SnSe:Na ([Na] = 10^20.42 cm⁻³, growth temperature 450 °C, anion share 1); r²SCAN; log10 of the hole concentration in cm⁻³ 20.42; acceptor level above the valence band maximum 0.00104 eV; log10 of the compensating charge concentration in cm⁻³ 16.17; supersaturation expressed as a chemical potential difference 0.0592 eV
IrS2 [#205]; DFT-r2SCAN (remark: the magnetic order is undecided); net magnetic moment μ 0.2 μB per atom
Ruddlesden-Popper Sr2TiO4; PET-MAD-S 1.6 (machine-learned potential); directionally averaged lattice thermal conductivity κ_L at 300 K 6.018 W m⁻¹ K⁻¹; κ_L perpendicular to c at 300 K 6.724 W m⁻¹ K⁻¹; c-axis lattice thermal conductivity at 300 K 4.608 W m⁻¹ K⁻¹; average κ_L at 300 K (isotopically pure) 6.039 W m⁻¹ K⁻¹; vs lab value: Sr2TiO4 (I4/mmm): thermal conductivity 2.9 W/(m K) (film, 200 nm, along c, 295 K, time-domain thermoreflectance)
GdBiTe3 [#160]; r²SCAN+rVV10; density ρ 7.13 g/cm³; energy above the convex hull of competing phases 30 meV atom⁻¹; atomization energy per atom 3.80 eV/atom
ZrTi3C2F4 [#6]; r²SCAN+rVV10; net magnetic moment μ 0.0 μB per atom
Si: silicon with 4 Si added, in charge state +2, structure f077d5; PBEsol; E − E_start 0.22 eV
KN3 [#12]; DFT-r2SCAN; density ρ 2.02 g/cm³; energy above the convex hull of competing phases 23 meV atom⁻¹; vs lab value: KN3 (I4/mcm): density 2.04 g/cm³ (293 K)
Ca5Fe3O8 [#22]; r²SCAN+U; density ρ 4.15 g/cm³
Nb4SnB2S [P-6m2]; DFT-r2SCAN; net magnetic moment μ 0.0 μB per atom
spinel-type K2Zn(CN)4; DFT-r2SCAN; density ρ 1.68 g/cm³; energy above the convex hull of competing phases 121 meV atom⁻¹; atomization energy per atom 5.00 eV/atom; vs lab value: density 1.647 g/cm³
LiBF4 [I41/amd]; DFT-r2SCAN; high-frequency dielectric constant ε_∞ 1.89; wavenumber of the lowest optical phonon at the Γ point 62 cm-1; highest zone-centre vibrational frequency including the LO shift 1215 cm-1; vibrational frequency of lithium moving in phase with its own copies 232 cm-1
ZrMoN2 [#187], -0.5% (0001) biaxial strain; DFT-PBE; electronic density of states near the Fermi level (within about 0.2 eV) 0.472 states/eV per atom; average electron speed at the Fermi level 2.648 10⁵ m/s
FeCr2Te4 [#12]; DFT-r2SCAN; formation energy from the elements -0.3 eV/atom
TmRh2P2 [#164]; DFT-r2SCAN; density ρ 8.70 g/cm³; energy above the convex hull of competing phases 30 meV atom⁻¹; density of states at the Fermi level 0.46 per eV per atom
AgInSn2S4 [#12]; DFT-HSE06; calculated minimum direct band gap 1.49 eV
BeFe2O4 [#227]; r²SCAN+U; density ρ 4.68 g/cm³; energy above the convex hull of competing phases 164 meV atom⁻¹
CaPt [#194]; linear response in PBEsol; dimensionless e-ph coupling constant 0.17
rock-salt YSb [Fm-3m]; DFT-PBEsol; atomic volume 29 Å³/atom; vs lab value: volume 29.28 Å³/atom (diffraction)
thortveitite (Sc2Si2O7) [#12]; r²SCAN+rVV10; total (electronic + ionic) dielectric constant 10
alpha-CsReO4; DFT-HSE06; calculated band gap 5.9 eV
rhombohedral Sb2Te3 [R-3m]; r²SCAN+rVV10; atomic volume 33 Å³/atom; vs lab value: volume 31.24 Å³/atom (diffraction)
LuSe2S [#63]; vdW-DF3-opt2; atomic volume 21 Å³/atom
wurtzite GaN [P63mc], -3% uniaxial strain along [0001]; DFT-PBEsol; average lateral strain 0.642 %
lithium niobite (LiNbO2), at 8 gigapascals; DFT-PBEsol; frequency of the lowest Γ-point optical mode (negative values denote imaginary frequencies) 83.48 cm-1; directionally averaged lattice thermal conductivity κ_L at 300 K 36.52 W m⁻¹ K⁻¹; κ_L perpendicular to c at 300 K 49.99 W m⁻¹ K⁻¹; c-axis lattice thermal conductivity at 300 K 9.580 W m⁻¹ K⁻¹; average κ_L at 300 K (isotopically pure) 37.20 W m⁻¹ K⁻¹
PbFCl-type BaBrF; DFT-r2SCAN; formation energy from the elements -3.4 eV/atom
HgAlGaS4 [#82]; WC (remark: doubtful: it includes the strain energy of another functional's geometry); mixing energy relative to HgGa2S4 and HgAl2S4 in the I-4 structure 0.446 meV atom⁻¹
LiSn(NH2)3 [#14]; r²SCAN+rVV10; density ρ 2.49 g/cm³; energy above the convex hull of competing phases -1 meV atom⁻¹; atomization energy per atom 3.44 eV/atom
K2SnS3 [#36], gap: HSE06, wavelength: 589, thickness: 500; an independent-particle absorption spectrum (r²SCAN+rVV10, shifted to HSE06's gap); calculated absorption onset relative to the band gap 0.24 eV; polarization anisotropy of the absorption onset 0.60 eV; optical absorption coefficient α at 589 nm 0.00 per μm; theoretical maximum solar cell efficiency for a film 500 nm thick 9.1 %; optical constant n at 589 nm 2.17; birefringence value (Δn) at λ = 589 nm 0.204
Ba [#225]; DFT-PBEsol; resistivity ρ at 300 K 49 μΩ·cm; vs lab value: Ba (Im-3m): resistivity 34 μΩ cm (298 K)
HfTiO4 [#31]; DFT-HSE06; calculated direct gap E_g,dir 5.130 eV
ThRuSi [P4/nmm]; DFT-r2SCAN; net magnetic moment μ 0.1 μB per atom
BeO [#58], temperature: 300, bands: hse06, carriers: holes, doping: 19; strained cells' stresses (r²SCAN); longitudinal (P-wave) modulus fed into AMSET 432 GPa